DFT results

Formula	Symmetry	Case	Functional	Remark	Result	measured
Br₂Hg₂Se	I4̄m2	-	r²SCAN+D4	-	minimum energy spacing between the highest and second-highest valence bands near the band edge 0.00 eV; mh* along the lightest direction 0.77 m0; highest hole effective mass in any crystal direction 1.63 m0; separation ΔE between the top valence band and the next lower band at the hole band edge 0.00 eV; mean valence-band hole mass parallel to the layers 0.77 m0	-
BaCu2S2	I4/mmm	+3% biaxial strain in the (001) plane, other dimensions held	HSEsol	-	calculated smallest valence-to-conduction band gap at the same k-point 1.180 eV	unstrained BaCu2S2 (α, Pnma): band gap = 2.3 eV
AlInN₂	P3m1	-1.6% (0001) biaxial strain	DFT-PBEsol	-	C33 365.5 GPa; C44 58.54 GPa; energy relative to the unstrained structure 6.833 meV atom⁻¹; average in-plane normal stress (+ tensile, − compressive) -5.364 GPa; VRH Poisson's ratio 0.311; isotropic aggregate VP 7.053 km/s	-
rhombohedral GeTe	-	+2% (0001) biaxial strain	DFT-PBEsol	-	compression modulus 40 GPa	unstrained GeTe (R3m): bulk modulus = 36.7 GPa (resonant ultrasound spectroscopy at room temperature)
LaZn₅	P6/mmm	-	DFT-PBEsol	-	formation energy per atom -0.3 eV per atom	formation enthalpy = -188 kJ/mol (at 298 K, by solution calorimetry in tin)
BaCuFeLuO₅	P4mm	-	r²SCAN+U	-	ρ_calc 7.43 g/cm3; decomposition energy (negative if stable) -8 meV atom⁻¹	-
AlGa₂NP₂	I4̄m2	-	DFT-PBEsol	doubtful	εs 15	-
Cs₂HgPt	P3̄m1	-	r²SCAN+rVV10	-	ρ_calc 6.98 g/cm3; E_coh 2.33 eV per atom; electronic DOS g(EF) 0.347 per eV per atom	-
antifluorite Mg₂Si	-	-1% (110) biaxial strain	DFT-PBEsol	-	lowest zone-center optical phonon frequency (negative if imaginary) 260.1 1/cm	-
CuGe₃Zr₅	P6₃/mcm	-	DFT-r2SCAN	-	net spin moment 0.0 μB/atom	-
cooperite (PtS)	-	P = 2.5 GPa	DFT-PBE	-	calculated E_gap 0.4 eV	PtS (tetragonal, B17, P42/mmc): band gap = 0.64 eV (polycrystal, thermal gap, p-type)
PtCuAl4	I422	-	DFT-PBE	-	mean density of states in a window of roughly ±0.4 eV centred on EF 0.365 states/eV per atom	-
CaNiF6	R-3	-	r²SCAN+U	-	harmonic CV per unit volume at 298 K from r2SCAN with a Hubbard U correction 3.00 MJ/(m³·K)	-
AgCu₂Sn	P2₁/m	(010)-oriented surface, 4.3 Å thick layer	DFT-r2SCAN	-	work function φ 4.6 eV	-
Br₄ClSb	P1̄	-	DFT-HSE06	-	calculated minimum direct band gap 1.91 eV	-
Ag₂BaSe₂	P6₃/mmc	-	r²SCAN+rVV10	-	m*_DOS,e 0.16 m0; minimum directional electron effective mass 0.14 m0; heaviest principal electron mass 0.19 m0; energy separation to the next conduction band at the CBM 0.92 eV; hole density-of-states effective mass 0.81 m0; mh* along the lightest direction 0.14 m0	-
Li₄O₅U	I4/m	-	r²SCAN+U	-	compression modulus 87 GPa	-
half-Heusler AsHfRh	-	-	DFT-PBE	-	volume 19 Å³/atom	-
B₂NP	P3m1	+1.5% (0001) biaxial strain	DFT (LDA)	-	electron band mass 0.41 m0	-
CNbV	I4̄m2	-	DFT-PBEsol	-	volume 13 Å³/atom	-
HfPtTe	P4/nmm	-	DFT-r2SCAN	-	shear elastic modulus 30 GPa; Young's modulus 82 GPa	-
SbTe₅Th₂	Amm2	-	DFT-PBEsol	-	ρ_calc 8.36 g/cm3; electronic DOS g(EF) 0.39 per eV per atom	-
Li2MgIr	Fm-3m	-	DFT-PBE	-	volume 14 Å³/atom	-
Br₅K₂NbO	Imm2	-	r²SCAN+rVV10	-	net spin moment 0.0 μB/atom	-